Computed values

DFT (r2SCAN) predicts that tetragonal TiV3Mo4 in P4/mmm has a volume of 14.6 A^3/atom.
r2SCAN+rVV10 predicts that trigonal Pt2RhTe6 in P-31m has a volume of 24.6 A^3/atom.
Stillinger-Weber (force field) gives monoclinic CdHg4SeS2Te2 in Cm a volume of 28.9 A^3/atom.
MS2 gives indium(II) telluride-II a volume of 29.2 A^3/atom. In experiments on it, the volume is 29.22 Å³/atom (diffraction).
DFT (r2SCAN) predicts that triclinic Cr4Al8Si3 in P-1 has a volume of 13.9 A^3/atom.
MACE-MPA-0 (machine-learned potential) gives rhombohedral CdZn2In2O6 in R3m (pressurized to 2.5 GPa) a volume of 13.8 A^3/atom.
DFT (r2SCAN) gives LiNaBi2Te4 in Imma (Imma order with 46% unlike pairs) a volume of 31.4 A^3/atom.
PET-OMAD-S+D3(BJ) (machine-learned potential) gives AgCuCdGeSeS3 in P1 a volume of 20.8 A^3/atom.
hybrid DFT (HSE06) gives orthorhombic VW3CN3 in Amm2 a volume of 9.7 A^3/atom.
EAM (force field) gives orthorhombic CoPt in Amm2 a volume of 12.7 A^3/atom. As measured, CoPt (P4/mmm) has a volume of 13.34 Å³/atom (diffraction).
HSEsol gives cubic ZrAl7 in Fm-3m a volume of 16.7 A^3/atom.
DFT (r2SCAN) predicts that AlAsS4 in I-4 has a volume of 24.1 A^3/atom.
r2SCAN+SOC predicts that monoclinic Tl2HfZrS4Cl2 in Pm has a volume of 26.7 A^3/atom.
r2SCANh gives TiSnWO6 in Pna21 a volume of 13.1 A^3/atom.
hybrid DFT (HSE06) gives triclinic TlPbCuAs2S5 in P-1 a volume of 25.1 A^3/atom.
DFT (r2SCAN) predicts that hexagonal YMgGa in P63/mmc has a volume of 22.1 A^3/atom. Experiment gives YMgGa (P-62m) a volume of 22.47 Å³/atom (293 K, diffraction).
DFT (r2SCAN) predicts that rhombohedral Rb2AlTe3O12 in R-3m has a volume of 14.0 A^3/atom.
DFT (r2SCAN) predicts that monoclinic Ir2B in P21/m has a volume of 12.4 A^3/atom.
r2SCAN+rVV10 gives rhombohedral TlYGa2I6 in R3 a volume of 41.1 A^3/atom.
r2SCAN+SOC predicts that Y2PtAg in P4/mmm has a volume of 22.4 A^3/atom.
DFT (r2SCAN) predicts that cubic La12Fe6Bi in Im-3 has a volume of 29.3 A^3/atom.
DFT (PBEsol) predicts that monoclinic Pb3Mg3Se2Te4 in Cm has a volume of 34.6 A^3/atom.
PET-MAD-S 1.6 (machine-learned potential) predicts that hexagonal ZrPtGa in P63/mmc (uniaxially strained by -0.75% along [11-20]) has a volume of 17.2 A^3/atom.
DFT (r2SCAN) gives Pd2AgAl3 in P4/mmm a volume of 14.8 A^3/atom.